At the r²SCAN level, triclinic Nb2V5Mo4 (P-1) shows an average volume per atom of 14.9 Å3/atom.

As measured, unstrained Pu2O2S (P-3m1) has a volume of 18.13 Å³/atom (diffraction). At the MACE-MPA-0 (machine-learned potential) level, Pu2O2S (P-3m1) (+2.4% uniaxial strain along [0001]) shows an average volume per atom of 17.5 Å3/atom.

At the HSE06 with spin–orbit coupling level, SnGeS2 (Pmc21) shows an undoped electrical conductivity over relaxation time at 600 K of 2e-05 ×10¹⁸ per Ω m s and an undoped electrical conductivity over relaxation time at 900 K of 0.0026 ×10¹⁸ per Ω m s.

According to derived from AMSET without the carriers' screening of phonons (r2SCAN's bands fitted to HSE06's, with spin-orbit coupling), and from the phonons' Boltzmann equation (r2SCAN+rVV10), Na2MgSi (F-43m) has a dimensionless figure of merit at 600 K, optimized over hole concentration, with the phonon thermal conductivity scaled from 300 K of 1.42.

According to r2SCAN+rVV10, a statistically disordered mixed crystal of ZnS0.889Te0.111 (F-43m) has a ΔEf of -0.90 eV atom⁻¹.

According to r²SCAN, orthorhombic CsIO3 (Pmn21) has a Raman shift Δν̃ of the most intense peak of 768 cm^-1, a percentage of the total Raman spectral area in the strongest line of 44, a scattering efficiency of the strongest Raman-active phonon of 690 ×10⁻⁹ per cm per sr, a Raman efficiency summed over all modes of 1600 ×10⁻⁹ per cm per sr and a mean ε∞ of 3.19.

At the r2SCAN+rVV10 level, tetragonal MgMnTe2 (P-4m2) shows a constant-volume specific heat (Cv, 298 K) of 0.283 J/g·K.

According to r²SCAN, monoclinic Na2AcLuS4 (P2/m) has a lowest q = 0 optical phonon frequency ν_opt (minus sign if imaginary) of 53.21 cm^-1.

At the r²SCAN level, tetragonal Ti2CoPt2CuAl2 (P-4m2) shows a bulk modulus B0 of 184 GPa.

According to r²SCAN, tetragonal Ta2NbGa (P4/mmm) has a mean imaginary dielectric constant ε₂ due to interband transitions at wavelengths of 800 to 2500 nm of 39.

According to HSE06, cubic TiAl7 (Fm-3m) has a D(E) averaged from about 0.2 eV below to about 0.2 eV above EF of 0.541 states/eV per atom, a single-crystal elastic constant C11 of 138.0 GPa and a single-crystal elastic constant C12 of 77.38 GPa.

At the r²SCAN level, trigonal RuIrF6 (P312) shows a Ru 4d electron count per atom (filled states) of 6.1, a centre of gravity of the occupied Ru 4d states with respect to the top of the valence band of -2.26 eV, an Ir 5d electron count per atom (filled states) of 6.9, a centre of gravity of the occupied Ir 5d states with respect to the top of the valence band of -2.37 eV, a F 2p electron count per atom (filled states) of 5.5 and a centre of gravity of the occupied F 2p states with respect to the top of the valence band of -5.91 eV.

According to r2SCAN+rVV10, Ba2YGeTe5 (Cmc21) has a Te 5s electron count per atom (filled states) of 1.8, an occupied Te 5s band center relative to the Fermi level of -11.10 eV, a Te 5p electron count per atom (filled states) of 4.8 and an occupied Te 5p band center relative to the Fermi level of -2.56 eV.

At the r²SCAN level, trigonal YScCSe (P-3m1) shows a L* value of 68, an a* value of -3, a CIELAB b* (+ yellow, − blue) of 5 and a colour coordinate C* (CIELAB) of 6.

At the r2SCAN+rVV10 level, K2GeSe2S (P-1) shows an electron DOS mass mde of 1.7 m_0, an effective density of states in the conduction band at 300 K of 5.7e+19 per cm³, an energy difference between the first and second conduction bands of 0.52 eV, a mh* of 4.2 m_0, a valence-band density-of-states effective mass of 5.6 m_0 and an effective DOS Nv (T = 300 K) of 3.3e+20 per cm³.

At the r²SCAN level, Y3Hf4N8 (R-3m) shows a magnetization M of 0.00 Bohr magnetons per atom.

According to r²SCAN, orthorhombic HfCrSn2 (Cmmm) has a density of 9.49 g/cc, a decomposition energy ΔEd (compound minus competing phases) of 142 meV atom⁻¹, a cohesive energy Ec of 4.15 eV atom⁻¹ and an electronic density of states at the Fermi level N(EF) of 0.39 per eV per atom.

At the a dielectric-dependent hybrid with spin–orbit coupling level, β-In0.25Ga1.75O3/β-Al0.25Ga1.75O3 on β-Ga2O3(−201) shows a CBO (β-Al0.25Ga1.75O3 relative to β-In0.25Ga1.75O3) of 0.208 eV, a theoretical bandgap of β-In0.25Ga1.75O3 of 4.87 eV and a theoretical bandgap of β-Al0.25Ga1.75O3 of 5.25 eV.

At the r2SCAN with spin–orbit coupling level, electrons in rutile TiO2 (P42/mnm) shows a Seebeck coefficient at 300 K and a carrier concentration of 1e+18 cm⁻³ of -710 μV/K, a Seebeck coefficient at 300 K and a carrier concentration of 1e+19 cm⁻³ of -513 μV/K, a Seebeck coefficient at 300 K and a carrier concentration of 1e+20 cm⁻³ of -324 μV/K and a Seebeck coefficient at 300 K and a carrier concentration of 1e+21 cm⁻³ of -154 μV/K.

At the r²SCAN level, orthorhombic CrRu6Al5 (Cmmm) shows an absorption cross section per particle volume (C_abs/V) for a small sphere immersed in water, 400 to 700 nm of 14 μm²/μm³ and an absorption cross section per particle volume (C_abs/V) for a small sphere immersed in water, 700 to 1350 nm of 4.6 μm²/μm³.

According to r²SCAN, monoclinic RhBiSb (P21/c) has an electronic density of states N(EF) with SO coupling of 0.07 per eV per atom.

Measurements on Bi2WO6 (Pca21) find a density of 9.5 g/cm³ and a formation enthalpy of -1441 kJ/mol (oxide-melt solution calorimetry). According to r²SCAN, Bi2WO6 (C2/m) has an E_hull of 22 meV atom⁻¹, a cohesive energy Ec of 5.11 eV atom⁻¹, a density of 9.31 g/cc and a formation enthalpy with spin-orbit coupling of -1.704 eV atom⁻¹.

According to r2SCAN with spin–orbit coupling, tetragonal FeCoIr2 (I4/mmm) has a m_orb(Fe) for M ∥ c of 0.066 μB, a m_orb(Co) for M ∥ c of 0.077 μB, an orbital moment μL of Fe with magnetisation parallel to [110] of 0.087 μB and an orbital moment μL of Co with magnetisation parallel to [110] of 0.080 μB.

At the PBEsol level, monoclinic In2Te (C2/m) (under biaxial strain of -1.5% in the (001) plane) shows a lowest q = 0 optical phonon frequency ν_opt (minus sign if imaginary) of 14.07 cm^-1.

At the r²SCAN level, tetragonal SrAu4ZnIn (I-4m2) shows an absorption cross section per particle volume (C_abs/V) for a small sphere immersed in water, 400 to 700 nm of 18 μm²/μm³ and an absorption cross section per particle volume (C_abs/V) for a small sphere immersed in water, 700 to 1350 nm of 4.3 μm²/μm³.

At the r²SCAN level, hexagonal La3(SeO3)4F (P63mc) shows a Vzz(La) of -5.43 ×10²¹ V/m², an EFG asymmetry (La) of 0.37, a magnitude of CQ(La) of 27.1 MHz, a max. NQR freq. (La) of 5.72 MHz, a Vzz(F) of -2.00 ×10²¹ V/m² and an EFG asymmetry (F) of 0.00.

According to r²SCAN, monoclinic Ti2NiSi2 (C2/m) has a resistivity–mean free path product along the worst axis of 24.3 ×10⁻¹⁶ Ω m².

As measured, SnO2 (Pbcn) has a band gap of 3.74 eV (film, optical transmission). At the HSE06 level, scrutinyite-type SnO2 (under biaxial strain of -3% in the (100) plane) shows a theoretical band-gap energy of 3.27 eV.

According to r2SCAN+U with spin–orbit coupling, valence-band holes in orthorhombic Na2NiO2 (Cmc21) has a Seebeck coefficient at 300 K and a carrier concentration of 1e+18 cm⁻³ of 814 μV/K, a Seebeck coefficient at 300 K and a carrier concentration of 1e+19 cm⁻³ of 616 μV/K, a Seebeck coefficient at 300 K and a carrier concentration of 1e+20 cm⁻³ of 418 μV/K and a Seebeck coefficient at 300 K and a carrier concentration of 1e+21 cm⁻³ of 222 μV/K.

At the r²SCAN level, tetragonal Ta14Al (P42/mnm) shows a N_5d(EF) of Ta in states/(eV·Ta atom) of 0.63 and a N_3p(EF) of Al in states/(eV·Al atom) of 0.17.

At the r2SCAN+rVV10 level, monoclinic KLiCeS3 (P21/m) shows a bulk modulus B0 of 30 GPa.

At the r²SCAN level, tetragonal Ca4GaSb (P4/mmm) shows a ΔEf of -0.72 eV atom⁻¹.